Simulation summary

Within GGA-PBEsol, BeAu2I3Br (space group Cm) is found to have a minimum optical phonon frequency ω_min at the Γ point (imaginary modes negative) of 16.54 1/cm. Within r2SCAN+rVV10, the Pb(111)/monolayer PdS₂ contact is found to have an unrelaxed work of separation W_sep of 0.457 J/m^2, a height of the monolayer above the substrate surface of 2.98 Å, a contact work function of 3.82 eV and a vacuum level (VL) shift due to the added sheet of 0.593 eV. Within r2SCAN+rVV10, CaMgCl₄ (space group P2/m, no. 10) is found to have a volume per atom of 25 Å3/atom. Within r2SCAN + spin-orbit coupling, electrons in SrIn2N2 (space group P63/mmc) (remark: The undoped crystal's own electrons and holes change the coefficient by 10 μV/K or more up to 10¹⁸ per cm³ at 900 K, and the second set's often at heavier doping and lower temperature too. Those values hang on the gap, and on giving electrons and holes the same relaxation time. r2SCAN usually makes a gap too narrow. HSE06 gives these bands a gap of 1.12 eV) is found to have a highest power factor normalised by the relaxation time at room temperature of 1.4 ×10¹⁰ W/(m K² s), a highest power factor normalised by the relaxation time at 600 K of 3.8 ×10¹⁰ W/(m K² s) and a highest power factor normalised by the relaxation time at 900 K of 6.5 ×10¹⁰ W/(m K² s). Ba₂CoRuO₆ (space group C2/m, no. 12) was studied in HSE06, where its max. abs. magnetic moment per Co atom (within atomic spheres) equals 3.00 μB, its max. abs. magnetic moment per Ru atom (within atomic spheres) equals 1.54 μB and its max. abs. magnetic moment per O atom (within atomic spheres) equals 0.26 μB. Within LDA, potassium trichloride (KCl₃) (space group R3̄m, no. 166) is found to have a ΔHf of -1.2 eV per atom. TiTaPt₂ (space group P4/mmm, no. 123) was studied in r²SCAN, where its width of the photon-energy range with hyperbolic dispersion equals 0.00 eV and its average imaginary part of the interband relative permittivity (800–2500 nm) equals 25. Within r²SCAN, MgIn₂F₄ (space group I4/mmm, no. 139) is found to have a main component Vzz of the EFG tensor at Mg of -0.39 ×10²¹ V/m², an EFG asymmetry parameter η at the Mg site of 0.00, a Mg quadrupolar coupling constant CQ (absolute value) of 1.86 MHz, a max. NQR freq. (Mg) of 0.557 MHz, a main component Vzz of the EFG tensor at In of 2.08 ×10²¹ V/m² and an EFG asymmetry parameter η at the In site of 0.00. Ti₆CuSe₂ (space group P6̄2m, no. 189) was studied in r²SCAN, where its main component Vzz of the EFG tensor at Cu equals -1.07 ×10²¹ V/m², its EFG asymmetry parameter η at the Cu site equals 0.00, its Cu quadrupolar coupling constant CQ (absolute value) equals 5.68 MHz, its max. NQR freq. (Cu) equals 2.84 MHz, its main component Vzz of the EFG tensor at Se equals -1.64 ×10²¹ V/m² and its EFG asymmetry parameter η at the Se site equals 0.00. TaNiIr2 (space group P4/mmm) was studied in r²SCAN, where its imaginary part of the dielectric constant due to interband transitions at 3 eV equals 28 and its imaginary part of the dielectric constant due to interband transitions at 5 eV equals 11. Cd5ZnS4Te2 (space group P3m1) was studied in GGA-PBEsol, where its minimum optical phonon frequency ω_min at the Γ point (imaginary modes negative) equals 19.15 1/cm. Within GGA-PBEsol, HgYOSe (space group C2, no. 5) (keeping the HgBiOSe lattice) is found to have an average nearest-neighbor distance ⟨dNN⟩ of 2.372 Å and a mean distance d_avg of the 4 nearest atoms from the Y site of 2.238 Å. orthorhombic gadolinium scandium oxide (uniaxial [100] strain of +3%, laterally clamped) was studied in B1WC, where its maximum spin magnetic moment on a single atom equals 6.835 μB. Cu₂ZnSI₂ (space group Cmc2₁, no. 36) was studied in r2SCAN+rVV10, where its mean Bader effective charge QB of Cu equals 0.41 e, its mean Bader effective charge QB of Zn equals 0.88 e, its mean Bader effective charge QB of S equals -0.90 e and its mean Bader effective charge QB of I equals -0.40 e. MgCd₂Zn₅S₈ (space group P3m1, no. 156) was studied in AK13, where its me* equals 0.33 mₑ. Within r²SCAN, NaSi₂N₃ (space group Cmc2₁, no. 36) is found to have a Na phonon band center of 221 1/cm, a Si phonon band center of 537 1/cm and a N phonon band center of 643 1/cm. Within r2SCAN+rVV10, Mo₄S₂Te₃Se₃ (space group Pm, no. 6) is found to have a bulk modulus B0 of 48 GPa. Within r²SCAN, Hf₄CoAu (space group P4/mmm, no. 123) is found to have a G-modulus of 62.5 GPa, a Young's modulus E of 163 GPa, a Poisson's ratio of 0.30, a ρ_calc of 14.1 g/cm^3, a bulk modulus of 137 GPa and a universal elastic anisotropy index of 0.83. Neutral interstitial O in Fr₂Na₃Br₅ (space group C2/m, no. 12) (cell size N_atoms = 30) was studied in OFR2, where its net spin magnetic moment per cell equals 2 μB. Within HSE06, HfTi₂Ir₂PdZnIn₂ (space group Amm2, no. 38) is found to have a calculated bandgap of 0.0 eV. BaGe₂P₂ (space group P4₂mc, no. 105) was studied in r2SCAN + spin-orbit coupling (remark: The undoped crystal's own electrons and holes change the coefficient by 10 μV/K or more up to 10¹⁸ per cm³ at 900 K, and the second set's often at heavier doping and lower temperature too. Those values hang on the gap, and on giving electrons and holes the same relaxation time. r2SCAN usually makes a gap too narrow. HSE06 gives these bands a gap of 1.25 eV), where its Seebeck coefficient Sa of the undoped material at 600 K equals -163 μV K⁻¹, its Seebeck coefficient Sa of the undoped material at 900 K equals -161 μV K⁻¹, its undoped thermopower at 600 K with ∇T along c equals 178 μV K⁻¹ and its undoped thermopower at 900 K with ∇T along c equals 121 μV K⁻¹. Within r²SCAN, Sr₂Pd₃AuGa₄ (space group P4̄m2, no. 115) is found to have a mean Bader effective charge QB of Sr of 1.42 e, a mean Bader effective charge QB of Pd of -0.93 e, a mean Bader effective charge QB of Au of -0.96 e and a mean Bader effective charge QB of Ga of 0.22 e. Bi₆FeP₂O₁₄F₂ (space group C2/c, no. 15) was studied in r2SCAN+U shifted to the HSE06 gap, where its n(0) equals 2.08, its high-frequency dielectric constant equals 4.32, its refractive index n (λ = 589 nm) equals 2.15, its long-wavelength refractive-index anisotropy equals 0.076, its birefringence at 589 nm equals 0.086 and its absorption threshold for vertical transitions at α = 1 μm⁻¹ equals 3.91 eV. SrPt (space group Pnma, no. 62) was studied in r²SCAN, where its ρλ along the worst axis equals 305 ×10⁻¹⁶ Ω m². Within r2SCAN with HSE06's shift, a-Sb–Te (58 at.% Sb and 42 at.% Te) (remark: a learned potential made the glass) is found to have a n(1550 nm) of 5.637. Within r2SCAN+rVV10, MoSn₂S₃Se₃ (space group R3, no. 146) is found to have a ΔHf of -0.5 eV per atom. Within HSE06, Na₃InCl₆ (space group R3̄, no. 148) is found to have a calculated bandgap of 5.1 eV. Within PBEsol+DMFT, HfMnCoRh (space group F4̄3m, no. 216) (+1% axial strain in the [001] direction) is found to have a largest local d moment surviving at long times in the paramagnet of 3.852 μB and a largest instantaneous d-shell magnetic moment of 3.964 μB. RuRhPt₂ (space group R3m, no. 160) was studied in r²SCAN, where its main component Vzz of the EFG tensor at Ru equals 2.00 ×10²¹ V/m², its EFG asymmetry parameter η at the Ru site equals 0.00, its Ru quadrupolar coupling constant CQ (absolute value) equals 22.2 MHz, its max. NQR freq. (Ru) equals 6.67 MHz, its main component Vzz of the EFG tensor at Rh equals 3.06 ×10²¹ V/m² and its EFG asymmetry parameter η at the Rh site equals 0.00. AgGa₅Se₄S₄ (space group P4̄2m, no. 111) (at T = 600 K) was studied in r²SCAN, where its median phonon group velocity (heat-carrying modes, κ_max direction) equals 1.4 km s⁻¹ and its median lifetime of phonons carrying heat along the best-conducting direction equals 5.5 ps. Within r²SCAN, dinickel phosphide (Ni₂P) (space group Pnma, no. 62) is found to have a volume per atom of 11 Å3/atom. In the lab, Ni2P (P-62m) shows a volume of 11.17 Å³/atom (diffraction). A substitutional Ti impurity at the Zr site in ZrFe₂ (space group I4₁/amd, no. 141) (doped at 1 in 8, biaxially strained by -1.5% in the (001) plane) was studied in GGA-PBEsol (remark: doubtful), where its lattice constant a equals 4.818 Å, its unit-cell edge length c equals 6.968 Å, its average nearest-neighbor distance at the 16-coordinate dopant site equals 2.852 Å and its volume change per atom equals -0.940 %.